## BeAl2O4 (space group Pnma), on the r2SCAN structure
DD-r²SCANH results
theoretical lowest direct bandgap: 10.47 eV
measured: band gap 9.0 eV (single crystal, 300 K, estimate from VUV reflection and luminescence excitation spectra)

## Ga2TeSH2 (space group P1)
HSE06+D3(BJ) results
enthalpy of formation: -0.37 eV atom⁻¹

## K4Pu3ZrSe8 (space group R-3m)
r²SCAN+rVV10 results
Pu local moment: 4.97 Bohr magnetons
Zr local moment: 0.21 Bohr magnetons

## Pt3AgCu8(001) slab (space group C2/m), 6.4 Å film
r²SCAN+rVV10 results
remark: doubtful
DOS within ~0.2 eV of E_F: 0.334 states/eV per atom

## Fe2Pt2PdMn2Ni (space group C2/m)
DFT (PBEsol) results
net spin moment: 1.71 μB per atom

## BiCrI6 (space group C2)
hybrid DFT (HSE06) results
theoretical lowest direct bandgap: 1.93 eV
theoretical band gap including spin-orbit coupling: 1.58 eV

## Ba2GeTe2Se2 (space group P2_1/m), V_Ba defect, site 2e at 0.23 0.25 0.56
hybrid DFT (HSE06) results
remark: further charges may be stable
charge-state transition level (0/2-) referenced to the VBM: 0.46 eV
charge-state transition level (0/2-) under the CBM: 1.09 eV

## TaW3 (space group Fm-3m)
DFT (r2SCAN) results
ω_max: 215 1/cm
arithmetic mean of the phonon frequencies: 162 1/cm
Debye temp. (from avg. phonon frequency): 311 K
width of the widest forbidden frequency range between phonon bands: 0 1/cm
ZPE: 30.2 meV per atom
specific heat at constant volume at 298 K: 0.129 J/g·K

## Sc2Ir5B3 (space group P4/mbm), no spin
DFT (r2SCAN) results
density ρ: 14.46 g cm⁻³
cohesive energy: 6.95 eV atom⁻¹
density of states at the Fermi energy: 0.123 per eV per atom

## GeAsTe (space group Pnna)
hybrid DFT (HSE06) results
theoretical lowest direct bandgap: 1.62 eV
theoretical band gap including spin-orbit coupling: 1.53 eV
theoretical minimum direct band gap with spin-orbit coupling: 1.53 eV

## Nb4CAs2 (space group Pbam)
DFT (r2SCAN) results
As 4p electron count per atom (filled states): 3.5
arsenic 4p band centre (filled states only, Fermi level at zero): -4.42 eV

## Zr3Si (space group I4/mmm)
DFT (r2SCAN) results
width of the hyperbolic frequency range: 0.00 eV
mean interband ε″ (800–2500 nm): 45

## Sr2AuUS5 (space group Cmc21)
DFT (r2SCAN) results
orbital-resolved DOS at E_F for Sr 4d (eV⁻¹ per Sr atom): 0.034
orbital-resolved DOS at E_F for Au 5d (eV⁻¹ per Au atom): 0.38
orbital-resolved DOS at E_F for U 6d (eV⁻¹ per U atom): 0.11
orbital-resolved DOS at E_F for U 5f (eV⁻¹ per U atom): 1.57
orbital-resolved DOS at E_F for S 3p (eV⁻¹ per S atom): 0.15

## RbInCrBr6 (space group P312)
hybrid DFT (HSE06) results
largest sphere-integrated Cr moment magnitude: 2.86 Bohr magnetons
largest sphere-integrated In moment magnitude: 0.32 Bohr magnetons

## EuAuP (space group P6_3/mmc)
DFT (r2SCAN) results
reflectivity at 450 nm: 43 %
reflectivity at 550 nm: 43 %
reflectivity at 633 nm: 39 %
reflectivity at 650 nm: 39 %

## C17H14AuClN2 (space group P-1)
r²SCAN+rVV10 results
electric field gradient (EFG) V_zz at chlorine nuclei: 14.5 ×10²¹ V/m²
quadrupole asymmetry parameter for chlorine: 0.03
Cl quadrupolar coupling magnitude: 28.6 MHz
highest-frequency Cl NQR line: 14.3 MHz

## ordered In0.5Ga0.5S (space group Pnma)
hybrid DFT (HSE06) results
theoretical lowest direct bandgap: 2.62 eV

## AsPS3 (space group Ima2)
hybrid DFT (HSE06) results
electronic dielectric constant: 4.68
real part of the refractive index: 2.16
birefringence δ: 0.517
R (below E_g): 0.135
electronic polarisability: 17.9 Å³ per formula unit

## YPdAg (space group I4mm)
DFT (r2SCAN) results
(ρλ)_max (worst transport axis): 15.7 ×10⁻¹⁶ Ω m²

## Ir2NiGa (space group P4/mmm)
DFT (r2SCAN) results
enthalpy of formation: -0.21 eV atom⁻¹

## RaBe2P2 (space group I4/mmm)
DFT (r2SCAN) results
electric field gradient (EFG) V_zz at radium nuclei: -20.5 ×10²¹ V/m²
quadrupole asymmetry parameter for radium: 0.00
electric field gradient (EFG) V_zz at beryllium nuclei: 0.018 ×10²¹ V/m²
quadrupole asymmetry parameter for beryllium: 0.00
Be quadrupolar coupling magnitude: 0.023 MHz
highest-frequency Be NQR line: 0.011 MHz

## IrCo2Ga (space group F-43m)
hybrid DFT (HSE06) results
net spin moment: 0.87 μB per atom

## Y2RuO6 (space group P2_1/c)
hybrid DFT (HSE06) results
theoretical lowest direct bandgap: 1.35 eV
theoretical band gap including spin-orbit coupling: 1.25 eV

## KBaB5O9 (space group P2_1/c), at 300 K
DFT (r2SCAN) results
frequency ω at which the normalized cumulative κ_L reaches 50%: 52 1/cm
frequency ω at which the normalized cumulative κ_L reaches 90%: 558 1/cm

## Zr8CoNi3 (space group P422)
DFT (LDA) results
DOS within ~0.4 eV of E_F: 1.183 states/eV per atom

## cubic SrFeO3
DFT (r2SCAN) results
cell volume per atom: 11.2 A^3/atom

## Hf2N2Te (space group P2_1/m), H_i defect
r²SCAN+rVV10, against HSE06's band edges results
donor energy level below the bottom of the conduction band: 0.80 eV
acceptor level above the VBM: 0.98 eV
depth of the deepest CTL from the closest band edge: 0.80 eV
formation energy of H_i⁺ at the VBM: 0.74 eV

## ZnSnSb2 (space group F-43m)
r²SCAN+rVV10 results
bulk elastic modulus: 48 GPa
measured: ZnSnSb2 (I-42d): bulk modulus 52.6 GPa (polycrystal, from pulse-echo speeds of sound extrapolated to zero porosity)

## KYCrCl6 (space group C2/c)
r²SCAN+U+rVV10 results
E(VB) − E(VB−1) in the spin channel of the valence-band maximum: 0.00 eV
magnitude of the VBM offset between spin channels: 2.44 eV

## (C5H9N2)(HF2) (space group P2_1/m)
derived from diffusion Monte Carlo on cohesion (with LDA's fixed nodes) and from the RPA on formation and cohesion (on r²SCAN's orbitals) results
RPA underbinding in the cohesive energy: 0.24 eV atom⁻¹

## CrRu5 (space group Cm)
DFT (r2SCAN) results
remark: metallic, and in good metals electrons carry most of the heat
ratio of bulk to shear moduli (K/G): 1.60
compressional wave velocity: 6.69 km s⁻¹
shear-wave speed c_s: 3.91 km s⁻¹
average speed of sound: 4.34 km s⁻¹
T_D: 544 K
κ_L,min: 1.4 W/mK

## BaMnV2O8 (space group P-3)
r²SCAN+U results
Mn local moment: 2.55 Bohr magnetons